DFT results

- triclinic AuPuF6 (P-1): DFT (r2SCAN) volume 13 Å³/atom
- D03 Fe3Ga (Fm-3m), Pb substituting for Ga, 1 in 8: DFT (LDA) density of states within about 0.4 eV of the Fermi level 1.073 states/eV per atom, spin polarisation near the Fermi level -29.36 %, largest spin moment on one atom 2.434 μB
- N substituting for Si at the NiSi2(110)/Si(110) interface, 1.59×10¹⁴ per cm²: DFT (r2SCAN) (remark: another sort of site lies lower; a lone dopant may differ; an idealized interface; this method failed its lab check) electron barrier 0.52 eV, hole barrier 0.26 eV
- cubic C (carbon) (Fd-3m), complex of a substitutional B dopant and a substitutional S dopant: hybrid DFT (HSE06) net spin moment (charge +1) 0 μB, net spin moment (charge 0) 1 μB, net spin moment (charge -1) 0 μB
- chromium aluminum carbide MAX phase: HSEsol bulk modulus 120 GPa; vs observed: bulk modulus 166 GPa (compression in a diamond-anvil cell)
- triclinic Rb4CuCo2O7 (P-1): r²SCAN+U volume 20 Å³/atom
- orthorhombic HfMoCo2Si4 (Pmmm): DFT (PBEsol) lowest optical phonon at the zone centre (negative if imaginary) -96.57 cm⁻¹
- monoclinic C4H14Br2N2 (P21/c): DFT (r2SCAN) r2SCAN gap without the coupling 5.41 eV